Simulation summary

C14H12ClNO2 in P-1 / r2SCAN+rVV10 / volume: 9 Å³ per atom
Rh6Sn23Y7 in P-3m1, no. 164 / r²SCAN / volume: 23 Å³ per atom
Ba3N4W in Pmn21, no. 31 / r²SCAN / volume: 22 Å³ per atom
CuTe in P-3m1, no. 164 / r²SCAN / volume: 25 Å³ per atom [measured: CuTe (Pmmn): volume = 21.37 Å³/atom (diffraction)]